compound & space group & system & theory & remark & result & experimental value \\
\hline
La6AgAu5 & #71 & - & r2SCAN meta-GGA & - & Im ε_inter at ħω = 3 eV 4.6; Im ε_inter at ħω = 5 eV 9.8 & - \\
Li4PbCoO6 & #5 & - & r2SCAN+U & - & absolute local spin moment on Co including SOC 1.06 Bohr magnetons & - \\
AlInP2(112) [zincblende (110)] grown on zinc silicon arsenide (110), coincidence cell 3 & - & - & r2SCAN+rVV10 with dielectric-dependent hybrid r2SCAN band edges & not checked against measurements & Ev(AlInP2) - Ev(ZnSiAs2) -0.54 eV; Ec(AlInP2) - Ec(ZnSiAs2) 0.06 eV & - \\
VFe14Ge & #65 & - & r2SCAN meta-GGA & - & Bader volume averaged over V sites 10.2 Å3; Bader volume averaged over Fe sites 11.8 Å3; Bader volume averaged over Ge sites 15.0 Å3 & - \\
MgCdTe2 & #38 & uniaxially strained by +3% along [010], zero transverse strain & HSE06 hybrid DFT & - & computed minimum direct energy gap 2.066 eV; median energy of optical transitions 5.540 eV; total energy per atom referenced to zero strain 2.868 meV/atom; σ (uniaxial, tension positive) 0.909 GPa & - \\
C28H22CuF12N8OP2 & C2 & - & r2SCAN+rVV10 & - & distance between the nearest oxygen and hydrogen atoms 0.97 Å; distance between the nearest carbon and hydrogen atoms 1.08 Å; shortest N–N bond length 1.31 Å; distance between the nearest carbon and nitrogen atoms 1.33 Å; distance between the nearest phosphorus and fluorine atoms 1.61 Å; distance between the nearest copper and nitrogen atoms 1.97 Å & - \\
Y2Sn5 & #59 & - & r2SCAN meta-GGA & - & bulk modulus K 62 GPa & - \\
MgGeSb2 & I-42d & - & r2SCAN with spin–orbit coupling & - & depth of the split-off band below the valence-band maximum 0.64 eV; hole-band spin splitting 7 meV; VB spin-splitting coefficient α 0.35 eV Å; spin-splitting energy ΔE (CB) 0.00 meV; spin-splitting parameter α of the conduction band 0.17 eV Å & - \\
Tl4Pu3ZrS8 & #166 & - & r2SCAN+rVV10 & - & zirconium 4d occupation number per atom 2.6; sulfur 3p occupation number per atom 4.5; DOS-weighted average of E − EF over occupied S 3p states -3.95 eV & - \\
NbW3Co8 & #115 & - & SevenNet-l3i5 (machine-learned potential) & without LO-TO splitting & ω_max(Γ) 362 cm-1 & - \\
CoPtTi2Si4 & Pm & on the lattice of CoPtNi2Si4 & r2SCAN meta-GGA & - & mean NN distance 2.321 Å; mean bond length between the Ti site and its 10 nearest neighbours 2.565 Å & - \\
ScAg2In4 & #123 & - & r2SCAN meta-GGA & - & bare plasma frequency ωpl 5.12 eV; rms band velocity at the Fermi level 8.10 ×10⁵ m/s; ρ0λ product 16.4 ×10⁻¹⁶ Ω m²; minimum plasma frequency 4.63 eV; maximum plasma energy ħω_p 5.34 eV; product of resistivity and electron mean free path along the most favourable axis 15.5 ×10⁻¹⁶ Ω m² & - \\
TiRhCu2 & I4/mmm & - & DFT (PBEsol) & - & average volume per atom 12.8 Å³/atom & - \\
β-Si3N4 & - & (C_Si + P_Si) complex & HSE06 hybrid DFT & C_Si–P_Si(-5) can rearrange into a lower defect; C_Si–P_Si(-5) has rearranged away from the named sites; the host may rearrange around C_Si–P_Si(-5); C_Si–P_Si(-5) may not be converged; some electrons of C_Si–P_Si(-5) may be the host's own; shallow levels aren't counted & lower limit of the stable charge-state range -5 e & - \\
Y2Pd4AuGe3 & P-4m2 & - & r2SCAN meta-GGA & - & unscreened plasma energy of the conduction electrons 4.46 eV; smallest principal Drude plasma energy ħω_p 3.30 eV; lowest plasmon energy 13.08 eV; localized surface plasmon resonance quality factor −ε1/ε2 at 633 nm 0.55; solar absorptance at zero transmittance 36 %; visible light transmittance of a 10 nm film 42 % & - \\
In3GaO6 & #148 & at a temperature of 300 K & r2SCAN meta-GGA & - & cubic force at classical thermal amplitudes (% of harmonic) 15; percentage contribution of four-phonon processes to the scattering of heat-carrying phonons 3; 100 × κC/(κP + κC) 5 & - \\
La3RuSi2 & #62 & - & r2SCAN meta-GGA & - & Bader volume averaged over La sites 24.9 Å3; Bader volume averaged over Ru sites 23.6 Å3; Bader volume averaged over Si sites 28.9 Å3 & - \\
Pt3Cd2Ga & R-3m & - & r2SCAN meta-GGA & - & partial DOS of Pt 5d states at EF per eV and Pt atom 0.18; partial DOS of Cd 4d states at EF per eV and Cd atom 0.005; partial DOS of Ga 4s states at EF per eV and Ga atom 0.057; partial DOS of Ga 4p states at EF per eV and Ga atom 0.23 & - \\
Zr2Se & P4/nmm & - & HSE06 hybrid DFT & - & computed band gap Eg 0.00 eV & - \\
tetragonal BiCoO3 & P4mm & - & HSE06 hybrid DFT & - & computed smallest valence-to-conduction band separation at the same k-point 3.24 eV; computed Eg^SOC 2.61 eV & band gap 1.7 eV (tetragonal perovskite, powder, soft X-ray emission and absorption) \\
Bi2Sn3Te2S4 & R-3m & - & r2SCAN with spin–orbit coupling & The undoped crystal's own electrons and holes change the coefficient by 10 μV/K or more up to 10¹⁹ per cm³ at 300 K, up to 10²⁰ at 600 K and up to 10²⁰ at 900 K, and the second set's often at heavier doping and lower temperature too. Those values hang on the gap, and on giving electrons and holes the same relaxation time. r2SCAN usually makes a gap too narrow. HSE06 gives these bands a gap of 0.12 eV & intrinsic charge-carrier density (ni, 300 K) 3.7e+18 cm⁻³; intrinsic charge-carrier density (ni, 600 K) 1.8e+19 cm⁻³; intrinsic charge-carrier density (ni, 900 K) 4.6e+19 cm⁻³ & - \\
Fr5PaO5 & #12 & - & HSE06 hybrid DFT & - & computed band gap Eg 2.29 eV & - \\
Nb3V3O8 & #4 & - & r2SCAN+DMFT at 600 K with no U on the anions & - & photon energy at which an insulator's DMFT absorption coefficient reaches 5 μm⁻¹ 1.1 eV; solar absorptance αs of the 200 nm insulating film (DMFT) 80 %; α_DMFT(λ = 633 nm) 20.8 per μm; DMFT-calculated reflectivity R at λ = 633 nm 32 % & - \\
β-(Al0.25Ga0.75)2O3/β-Al0.5In0.5GaO3, strained to β-Ga2O3 (001) & - & - & a dielectric-dependent hybrid with spin–orbit coupling & - & Ec(β-Al0.5In0.5GaO3) - Ec(β-(Al0.25Ga0.75)2O3) -0.409 eV; computed Eg(β-(Al0.25Ga0.75)2O3) 5.391 eV; computed Eg(β-Al0.5In0.5GaO3) 4.815 eV & - \\